{"compound": "monoclinic RhPdSr₂O₆", "space_group": "C2/m, #12", "method": "r2SCAN", "mean Bader charge (Sr) [e]": 1.62, "mean Bader charge (Pd) [e]": 0.99, "mean Bader charge (Rh) [e]": 1.89, "mean Bader charge (O) [e]": -1.02}
{"compound": "orthorhombic IrY₂Si", "space_group": "Amm2, #38", "system": "-1% [001] uniaxial strain", "method": "PBEsol", "lowest optical phonon at the zone centre (negative if imaginary) [cm⁻¹]": 91.29}
{"compound": "hexagonal CuTb₃SiS₇", "space_group": "P6₃, #173", "method": "r2SCAN", "electron Frohlich coupling": 1.44, "electron polaron binding [meV]": 46, "electron polaron mass [m_e]": 0.94, "hole Frohlich coupling": 1.92, "hole polaron binding [meV]": 61, "hole polaron mass [m_e]": 1.7}
{"compound": "Zn2Hg2SSeTe2", "space_group": "Cmm2", "method": "Stillinger-Weber (force field)", "volume [Å³/atom]": 27.2}
{"compound": "orthorhombic Na₂RbP", "space_group": "Pmmn, #59", "system": "in the unit cell of CsNa₂P", "method": "SCAN+rVV10", "computed band gap [eV]": 0.47}
{"compound": "tetragonal Ga₂Pt₉Mn", "space_group": "P4/mmm, #123", "method": "r2SCAN", "bulk modulus [GPa]": 234}
{"compound": "tetragonal Mg₂BaSi₂", "space_group": "I4/mmm, #139", "method": "r2SCAN", "states at the Fermi level [per eV per atom]": 0.15}
{"compound": "Fe2Co7Pd3", "space_group": "Cm", "method": "SevenNet-0 (machine-learned potential)", "remark": "doubtful: it relaxed to a cell whose proportions differ from the given one's by over 8%", "bulk modulus [GPa]": 155}
{"compound": "monoclinic YNaRb₂Br₆", "space_group": "P2₁/c, #14", "method": "r2SCAN+rVV10", "electrons per atom (filled shells, Rb 4p)": 6.0, "band centre from the valence band top (filled shells, Rb 4p) [eV]": -8.79, "electrons per atom (filled shells, Y 4d)": 1.7, "electrons per atom (filled shells, Br 4p)": 5.6, "band centre from the valence band top (filled shells, Br 4p) [eV]": -0.90}
{"compound": "WFe3", "space_group": "Fm-3m", "method": "r2SCAN", "bulk modulus [GPa]": 217}
{"compound": "orthorhombic Ag₂La", "space_group": "Imma, #74", "method": "r2SCAN", "vibrational free energy (50 K) [meV/atom]": 15, "vibrational free energy (100 K) [meV/atom]": 6, "vibrational free energy (200 K) [meV/atom]": -26, "vibrational free energy (298 K) [meV/atom]": -71, "vibrational free energy (600 K) [meV/atom]": -252, "vibrational free energy (1000 K) [meV/atom]": -553}
{"compound": "triclinic V₂O₅", "space_group": "P1̄, #2", "method": "optB86b-vdW", "volume [Å³/atom]": 12.9, "measured": "V2O5 (Pmmn): volume 12.91 Å³/atom (diffraction)"}
{"compound": "In2Y6Ga3Si", "space_group": "I4mm", "method": "r2SCAN", "lowest optical phonon at the zone centre (negative if imaginary) [cm⁻¹]": 59.59}
{"compound": "orthorhombic ZrPt₂Ge", "space_group": "Cmcm, #63", "method": "r2SCAN", "elastic constant (C11) [GPa]": 284, "elastic constant (C12) [GPa]": 164, "elastic constant (C13) [GPa]": 157, "elastic constant (C22) [GPa]": 240, "elastic constant (C23) [GPa]": 127, "elastic constant (C33) [GPa]": 357}
{"compound": "trigonal BaHfAs₂O₈", "space_group": "P3̄, #147", "method": "HSE06", "computed band gap [eV]": 6.12}
{"compound": "Y2IrPd3In2", "space_group": "P3m1", "method": "r2SCAN", "remark": "metallic, and in good metals electrons carry most of the heat", "bulk over shear modulus": 3.11, "longitudinal sound speed [km/s]": 4.18, "transverse sound speed [km/s]": 1.98, "mean sound speed [km/s]": 2.23, "Debye temperature [K]": 244, "minimum lattice thermal conductivity [W/(m K)]": 0.61}